AMSET without the carriers' screening of phonons (r2SCAN's bands fitted to HSE06's, with spin-orbit coupling) run on Sc₂O₂S (scandium oxysulfide) in P6₃/mmc, hexagonal finished: AMSET hole drift mobility at T = 600 K = 7 cm²/(V s), maximum p-type power factor at 600 K from AMSET = 7.7 μW/(cm K²), thermoelectric power from AMSET for 10¹⁹ holes/cm³ at 600 K = 429 μV/K, peak p-type ZT at 600 K with an assumed lattice thermal conductivity = 0.33, AMSET hole mobility along the second-best axis at 600 K = 10 cm²/(V s), polar optical phonon scattering rate of holes in the pure crystal at 600 K = 232.6 per ps
r2SCAN with spin–orbit coupling run on MgHgSn2P4 in I-4, holes (remark: The undoped crystal's own electrons and holes change the coefficient by 10 μV/K or more up to 10¹⁸ per cm³ at 900 K, and the second set's often at heavier doping and lower temperature too. Those values hang on the gap, and on giving electrons and holes the same relaxation time. r2SCAN usually makes a gap too narrow. HSE06 gives these bands a gap of 1.33 eV) finished: thermoelectric power (TEP) at 900 K with doping of 1e+18 per cubic centimetre = 682 μV/K, thermoelectric power (TEP) at 900 K with doping of 1e+19 per cubic centimetre = 512 μV/K, thermoelectric power (TEP) at 900 K with doping of 1e+20 per cubic centimetre = 317 μV/K, thermoelectric power (TEP) at 900 K with doping of 1e+21 per cubic centimetre = 139 μV/K
r2SCAN meta-GGA run on Pa₂Fe₃Co in Cmcm, orthorhombic, wavelength: 633, thickness: 10 finished: CIELAB yellow-blue coordinate b* = 1, C* = 1, solar absorptance of a flat surface = 37 %, light transmittance τv of a layer of thickness 10 nm under daylight illumination = 12 %, width of the hyperbolic energy window = 0.00 eV, ΔR between polarizations at 633 nm = 1 points
derived from the RPA on formation and cohesion (on r2SCAN's orbitals) run on La3Sc2AlO9 in C2/c finished: ΔEf per O atom (RPA) = -6.20 eV
r2SCAN+rVV10 run on TlAgLaCl5 in C2/c finished: V/N = 29.9 Å³/atom
r2SCAN+rVV10 run on Ag₂SnTe₃ in Imm2, orthorhombic finished: shear modulus = 11.5 GPa, tensile modulus = 31.6 GPa, Poisson's coefficient ν = 0.38, mass per unit volume = 6.03 g/cm³, bulk modulus (K) = 43.3 GPa, A^U = 1.4
r2SCAN meta-GGA run on ordered Rb₀.₅Li₁.₅Se in C2/m, monoclinic finished: average atomic basin volume of rubidium from Bader analysis = 30.5 Å³, average atomic basin volume of lithium from Bader analysis = 3.9 Å³, average atomic basin volume of selenium from Bader analysis = 48.9 Å³
DFT-LDA run on Sn₃S₅Se in P31m, trigonal finished: conduction-band effective mass = 0.39 m0
r2SCAN meta-GGA run on SrMgTiPt2 in I-4m2 finished: avg. Im ε_inter for λ from 800 to 2500 nm = 30
r2SCAN meta-GGA run on La₂RhCu₃ in Pmm2, orthorhombic finished: R at λ = 450 nm = 52 %, R at λ = 550 nm = 56 %, R at λ = 633 nm = 57 %, R at λ = 650 nm = 57 %
r2SCAN+rVV10 shifted to the HSE06 gap run on Bi₂CuScSe₅ in Cmc2₁, orthorhombic finished: long-wavelength refractive index = 3.40, high-frequency dielectric constant = 11.6, real refractive index (589 nm) = 4.30, long-wavelength Δn = 0.078, birefringence at a wavelength of 589 nm = 0.171, direct absorption onset at α = 1 μm⁻¹ = 1.60 eV
r2SCAN+rVV10 run on PtTe₅ in Cmmm, orthorhombic finished: exfoliation energy = 19.9 meV Å⁻², exfoliation energy per atom = 81 meV/atom, exfoliation energy relative to a lower-energy bulk stacking = 24.2 meV Å⁻², density of states D(EF) of the free-standing layer = 0.25 per eV per atom, single-layer work function Φ = 4.41 eV
r2SCAN+rVV10 run on K₂LiTl₃I₆ in C2/m, monoclinic finished: number of electrons in occupied 3p states per K atom = 6.0, centre of gravity of the occupied K 3p states with respect to the top of the valence band = -13.03 eV, number of electrons in occupied 6s states per Tl atom = 2.0, centre of gravity of the occupied Tl 6s states with respect to the top of the valence band = -4.03 eV, number of electrons in occupied 6p states per Tl atom = 0.9, number of electrons in occupied 5p states per I atom = 5.5
r2SCAN meta-GGA run on CuMg₂AlS₄ in Pmn2₁, orthorhombic finished: bulk modulus B = 70 GPa
r2SCAN+rVV10 run on C₁₄H₁₄CuN₄O₈ in P1̄, triclinic finished: shear modulus = 9.2 GPa, tensile modulus = 24.5 GPa, Poisson's coefficient ν = 0.32, mass per unit volume = 1.99 g/cm³, bulk modulus (K) = 19.7 GPa, A^U = 3.7
HSE06 hybrid DFT run on C28H32N2Si2 in P-1 finished: calculated energy gap = 3.14 eV
TM run on PbPoMnO₆ in P312, trigonal, neutral Pb interstitial (Pbᵢ), 27 atoms per supercell finished: total spin moment ms of the cell = 6.999 Bohr magnetons, largest on-site spin moment = 2.525 Bohr magnetons
r2SCAN meta-GGA run on SrLaPt₂ in P4/mmm, tetragonal finished: imaginary part of the dielectric constant due to interband transitions at 0.5 eV = 19, imaginary part of the dielectric constant due to interband transitions at 0.75 eV = 14, imaginary part of the dielectric constant due to interband transitions at 1 eV = 9.5, imaginary part of the dielectric constant due to interband transitions at 1.25 eV = 10, imaginary part of the dielectric constant due to interband transitions at 1.5 eV = 13, imaginary part of the dielectric constant due to interband transitions at 2 eV = 18
r2SCAN meta-GGA run on Ti2Nb3O7(PO4)3 in P2/c finished: calculated energy gap = 2.84 eV
r2SCAN+rVV10 run on Y₆RhSb₂ in P6̄2m, hexagonal finished: V/N = 27.1 Å³/atom
rev-vdW-DF2 run on BiP₅ in Cm, monoclinic finished: lowest ω_opt(Γ) (< 0 if imaginary) = 81.81 1/cm
r2SCAN+D3(BJ) run on YBiO₃ in C2/c, monoclinic, Sn on the Bi site (Sn_Bi), 1 of 8 replaced finished: calculated largest spacing between adjacent energy levels near the Fermi level = 1.093 eV, calculated gap between the highest occupied and lowest unoccupied levels = 0.965 eV [experiment: YBiO3 (defective fluorite-type cubic, Fm-3m): smallest direct gap = 3.6 eV (film, spectroscopic ellipsometry and optical transmission)]
r2SCAN+U run on Ca2YWO6 in P21/c finished: valence band edge splitting ΔEv between spin channels = 2.52 eV, opposite-spin conduction band edge above the CBM = 0.40 eV
rVV10 run on Zr3Ti3Te4 in Amm2, +1% uniaxial strain along [100] finished: strain energy per atom = 1.133 meV/atom, uniaxial stress (+ tensile, − compressive) = 1.503 GPa
r2SCAN+rVV10 run on Ca2SnSe3 in P-3m1, at 300 K finished: κ_lat (a axis) = 1.9 W m-1 K-1, lattice thermal conductivity along [010] = 1.9 W m-1 K-1, κ_lat (c axis) = 1.8 W m-1 K-1
r2SCAN meta-GGA run on Ca3Mg2Au2P4 in P-3m1 finished: real part of the dielectric function at 633 nm = 13, imaginary part of the dielectric function at 633 nm = 2.9
PBE0 run on beta-sodium borohydride in P4₂/nmc, tetragonal finished: lattice parameter along the a axis = 4.333 Å, c = 5.836 Å [experiment: a = 4.354, c = 5.907 Å (tetragonal, 78 K, body-centred cell, X-ray diffraction)]
HSE06 hybrid DFT run on V2Rh in Fd-3m finished: ΔEf = -0.27 eV per atom
r2SCAN+U run on Ni₂MnPtO₈ in P2/m, monoclinic finished: calculated energy gap = 0.00 eV
r2SCAN meta-GGA run on HoPO4 in I41/amd finished: highest LO frequency of the IR-active modes = 1189 1/cm
r2SCAN meta-GGA run on Y₂Ni₃RuAs₄ in P4̄m2, tetragonal finished: number of electrons in occupied 4d states per Y atom = 2.2, occupied Y 4d band center relative to the Fermi level = -3.26 eV, number of electrons in occupied 3d states per Ni atom = 8.8, occupied Ni 3d band center relative to the Fermi level = -2.55 eV, number of electrons in occupied 4d states per Ru atom = 7.4, occupied Ru 4d band center relative to the Fermi level = -2.62 eV
r2SCAN with spin–orbit coupling run on BeGeAsP in Cc, monoclinic, p-type conduction (remark: The undoped crystal's own electrons and holes change the coefficient by 10 μV/K or more up to 10¹⁸ per cm³ at 900 K, and the second set's often at heavier doping and lower temperature too. Those values hang on the gap, and on giving electrons and holes the same relaxation time. r2SCAN usually makes a gap too narrow. HSE06 gives these bands a gap of 1.33 eV) finished: (S²σ/τ)_max at T = 300 K subject to abs(S) ≥ 100 μV/K = 7.9 ×10¹⁰ W/(m K² s), (S²σ/τ)_max at T = 600 K subject to abs(S) ≥ 100 μV/K = 33 ×10¹⁰ W/(m K² s)